Crystal & Space group & Case & Functional & Remark & Result & observed \\
\hline
Ge8Se7S & P-1, No. 2 & - & r2SCAN+rVV10 & - & centroid of the Ge-projected phonon DOS 133 1/cm; centroid of the Se-projected phonon DOS 137 1/cm; centroid of the S-projected phonon DOS 223 1/cm & - \\
Zr3GeO & Cmcm & - & DFT-r2SCAN & - & magnitude of the O quadrupole coupling constant 1.63 MHz; maximum oxygen nuclear quadrupole resonance (NQR) frequency 0.486 MHz & - \\
Sr2BiCoO6 & I4/m, No. 87 & - & r2SCAN+U & - & magnetic moment per atom 0.0 Bohr magnetons per atom & - \\
SrSnS2 & Cm, No. 8 & conduction electrons & HSE06 with spin–orbit coupling & - & Seebeck coefficient (1e+18 cm⁻³ doping, 300 K) -390 μV K⁻¹; Seebeck coefficient (1e+19 cm⁻³ doping, 300 K) -198 μV K⁻¹; Seebeck coefficient (1e+20 cm⁻³ doping, 300 K) -59 μV K⁻¹ & - \\
CsAu3Te2 & P-3m1, No. 164 & - & r2SCAN+rVV10 & - & formation energy relative to the convex hull 42 meV/atom; E_coh 3.25 eV/atom; crystal density 8.15 g/cm3; E_form (SOC) -0.350 eV/atom & - \\
PdBi & P21/c, No. 14 & - & DFT-r2SCAN & - & shear modulus μ 24.9 GPa; E-modulus 68.9 GPa; transverse contraction ratio 0.38; crystal density 12.2 g/cm3; K 98.0 GPa; universal elastic anisotropy index 0.44 & PdBi (sobolevskite, P63/mmc): density 11.88 g/cm³ (X-ray density) \\
GdCdSn2 & P4/mmm & - & DFT-r2SCAN & - & volume per atom 25 Å³/atom & - \\
TaSe3 & P21/m & - & r2SCAN+rVV10 & - & bulk modulus B 54 GPa & - \\
LaPd2Zn9 & I41/amd, No. 141 & - & DFT-r2SCAN & - & interband contribution to ε2 at 0.5 eV 130; interband contribution to ε2 at 0.75 eV 66; interband contribution to ε2 at 1 eV 43; interband contribution to ε2 at 1.25 eV 37; interband contribution to ε2 at 1.5 eV 32; interband contribution to ε2 at 2 eV 20 & - \\
Mg32CrV7O40 & P4/m, No. 83 & - & r2SCAN+U & the magnetic order is undecided & magnetic moment per atom 0.0 Bohr magnetons per atom & - \\
LaIn2BiSe4 & P2/m, No. 10 & - & DFT-r2SCAN & - & unit-cell parameter a 7.486 Å; lattice constant b 4.327 Å; lattice parameter c 7.961 Å; crystal density 6.063 g/cm3; mean distance to the closest neighbouring atom 3.061 Å; angle between the a and c axes of the conventional cell 108.4 deg & - \\
BaCaSc2F10 & I4/mmm, No. 139 & - & DFT-HSE06 & - & theoretical E_gap 8.6 eV & - \\
C16H6O8Pb2 & C2/m & electrons & r2SCAN with spin–orbit coupling & - & maximum power factor per unit relaxation time (PF/τ) at 300 K 7.1 ×10¹⁰ W/(m K² s); maximum power factor per unit relaxation time (PF/τ) at 600 K 15 ×10¹⁰ W/(m K² s); maximum power factor per unit relaxation time (PF/τ) at 900 K 19 ×10¹⁰ W/(m K² s) & - \\
Mg2AsN3 & Cmc21 & +2.25% shear strain between [100] and [001] & DFT-HSE06 & - & theoretical E_gap 4.1 eV & - \\
LuIn2AuO6 & P-1, No. 2 & - & vdW-DF-cx & doubtful & hole conductivity effective mass (directional harmonic mean) 1.198 m₀ & - \\
V3NiP4 & Pm, No. 6 & - & DFT-r2SCAN & - & magnetic moment per atom 0.1 Bohr magnetons per atom & - \\
La2ScVS6 & P21/c, No. 14 & - & DFT-r2SCAN & - & average on-site harmonic force constant for lanthanum 104 N/m; average on-site harmonic force constant for scandium 133 N/m; average on-site harmonic force constant for vanadium 141 N/m; average on-site harmonic force constant for sulfur 106 N/m & - \\
LaZrTe3 & C2/m, No. 12 & Ti_Zr, 1 in 6 & DFT-HSE06 & - & net spin magnetisation per cell 1.062 μB; largest local spin magnetic moment μ_spin 1.290 μB & - \\
YSc2Ni4Si4 & Immm, No. 71 & - & DFT-r2SCAN & - & 4d-projected electron count per Y site in the occupied bands 2.4; occupied Y 4d band center relative to the Fermi level -2.78 eV; 3d-projected electron count per Sc site in the occupied bands 2.0; occupied Sc 3d band center relative to the Fermi level -2.39 eV; 3d-projected electron count per Ni site in the occupied bands 8.8; occupied Ni 3d band center relative to the Fermi level -2.22 eV & - \\
MoI2 & Cmce, No. 64 & - & revPBE+D3 & - & unit-cell parameter a 15.243 Å; lattice constant b 12.457 Å; lattice parameter c 12.446 Å & a = 15.803, b = 12.562, c = 12.562 Å (diffraction, on the paper's own axes) \\
AuAgPd2In2 & P3m1, No. 156 & +1% biaxial strain in the (0001) plane & DFT-r2SCAN & - & strain perpendicular to the (0001) plane -0.743 % & - \\
Mg2Ag3Ga2 & C2/m, No. 12 & - & DFT-r2SCAN & - & color coordinate L* 83; a* value 0.00; CIELAB b* (+ yellow, − blue) -4; C*ab 4 & - \\
Hf3AuC & Pm-3m & - & DFT-r2SCAN & - & principal component of the electric field gradient at the hafnium site -55.1 ×10²¹ V/m²; quadrupole asymmetry parameter for hafnium 0.00; magnitude of the Hf quadrupole coupling constant 4488 MHz; maximum hafnium nuclear quadrupole resonance (NQR) frequency 962 MHz; principal component of the electric field gradient at the gold site 0.00 ×10²¹ V/m²; principal component of the electric field gradient at the carbon site 0.00 ×10²¹ V/m² & - \\
Ti3Se4 & P63/m, No. 176 & - & DFT-r2SCAN & - & theoretical E_gap 0.0 eV & Ti3Se4 (C2/m): band gap 0 eV (metallic, no gap) \\
Hf4Zr4Mo3WIr4 & P-43m & +3% biaxial strain in the (001) plane & DFT-PBEsol & - & density of electronic states g(E) within roughly 0.4 eV on either side of the Fermi level 0.808 states/eV per atom; E_strain 34.38 meV/atom; mean biaxial stress (tension positive) 10.22 GPa & - \\
AgBiTe2 & R-3m, No. 166 & - & r2SCAN with spin–orbit coupling & The undoped crystal's own electrons and holes change the coefficient by 10 μV/K or more up to 10²⁰ per cm³ at 300 K, up to 10²⁰ at 600 K and up to 10²¹ at 900 K, and the second set's often at heavier doping and lower temperature too. Those values hang on the overlap, and on giving electrons and holes the same relaxation time. r2SCAN can close a real gap. HSE06 gives these bands a gap of 0.15 eV & Seebeck coefficient S of the undoped material at 300 K 20 μV K⁻¹; Seebeck coefficient S of the undoped material at 600 K 23 μV K⁻¹; Seebeck coefficient S of the undoped material at 900 K 17 μV K⁻¹ & - \\
Zr8MgAl & P4/m, No. 83 & - & DFT-r2SCAN & - & formation enthalpy -0.1 eV/atom & - \\
Sc6Mg5Tl & Cmmm, No. 65 & - & DFT-r2SCAN & - & magnetic moment per atom 0.0 Bohr magnetons per atom & - \\
Mn2Pd3Al & P2/m, No. 10 & - & DFT-r2SCAN & - & elastic constant C11 269 GPa; elastic constant C12 110 GPa; elastic constant C13 74.8 GPa; elastic constant C22 226 GPa; elastic constant C23 105 GPa; elastic constant C33 256 GPa & - \\
Ca3Ni2Ga3 & Cmcm, No. 63 & - & DFT-r2SCAN & - & crystal density 4.49 g/cm3; formation energy ΔEcp relative to the most competing phases 41 meV/atom; E_coh 3.46 eV/atom; N(EF) 0.47 per eV per atom & - \\
Ti3Zn2Ga & C2/m & Si substituting for Ga, 1 in 6 & DFT-r2SCAN & - & density of electronic states g(E) within roughly 0.4 eV on either side of the Fermi level 0.823 states/eV per atom & - \\
Ta0.61Hf0.39O2.3 glass & - & - & r2SCAN with HSE06's shift & a learned potential made the glass & theoretical Tauc gap 4.691 eV; refractive index at 633 nm 2.060 & - \\